First-principles data

PET-OMAD-S+D3(BJ) (machine-learned potential) run on GaAs, -1.5% strain applied along the [001] axis finished: volume = 22 Å3/atom [experiment: unstrained GaAs (F-43m): volume 22.59 Å³/atom (diffraction)]
r²SCAN+D4 run on HfAs2Se2 in #164 finished: formation enthalpy = -0.9 eV per atom
PET-OMAD-S (machine-learned potential) run on Cd2MgS3 in P3m1 finished: compression modulus = 58 GPa
GW (G0W0 from PBE) run on BN in #216 finished: calculated band-gap energy = 6.1 eV [experiment: band gap 6.4 eV (zincblende, 300 K)]
HSE06@PBE run on NbTaO5 in #12, C2/m-ordered, unlike-pair fraction 100% finished: calculated band-gap energy = 4.5 eV
r2SCAN run on VCrF5 in #15 finished: D_calc = 3.61 g/cc, decomposition energy (negative if stable) = 47 meV per atom, energy of cohesion = 4.82 eV per atom
PBEsol+DMFT at 600 K with a fixed double counting run on Mn3O5 in #13, double counting: fixed, kelvin: 600 finished: relative DMFT spectral weight of the magnetic ions at the poorer gap edge (taken as 0 for no gap or a gap set by a wide band) = 0.0 %
PBE run on LiSc3Al2 in P-3m1 finished: D_calc = 2.73 g/cc, decomposition energy (negative if stable) = 11 meV per atom, energy of cohesion = 3.79 eV per atom, electronic DOS g(E_F) = 0.85 per eV per atom
PBEsol run on SiO2 in #9 finished: volume = 16 Å3/atom [experiment: volume 14.74 Å³/atom (diffraction)]
r²SCAN+rVV10 run on Al2BiAsO6 in #147 finished: formation enthalpy = -2.3 eV per atom
PBEsol on HSE06 bands + spin-orbit coupling run on InBN2 in #115, -1% isotropic strain within the (110) plane finished: spherically averaged electron mobility μ_n (300 K) = 660.2 cm2/V·s, average electron mobility in the strained plane at 300 K = 660.4 cm2/V·s, electron mobility perpendicular to the strained plane at 300 K = 659.8 cm2/V·s, directionally averaged hole mobility at 300 K = 129.4 cm2/V·s, hole mobility at 300 K averaged over directions in the strained plane = 149.2 cm2/V·s, μ_h,⊥ (⊥ to strained plane, T = 300 K) = 89.80 cm2/V·s
HSE06 run on Bi2LiSbO6 in #14 finished: calculated band-gap energy = 4.2 eV
PBE run on AuCu3-type Ga3Sc finished: volume = 18 Å3/atom [experiment: volume 17.17 Å³/atom (diffraction)]
r2SCAN run on Co3Mn3BP2 in #189 finished: calculated band-gap energy = 0.0 eV
r2SCAN run on FeK2CsH6 in #139 finished: highest magnetic moment on any atom = 0.87 Bohr magnetons, saturation magnetisation μ_0M_s = 0.00 T, min(E_non-FM) − E_FM = -339 meV per magnetic atom
PET-OMAD-S (machine-learned potential) run on TaHfC2 in #123 finished: transverse wave speed c_T in a polycrystalline solid = 3.484 km s⁻¹, Θ_D (elastic) = 509.6 K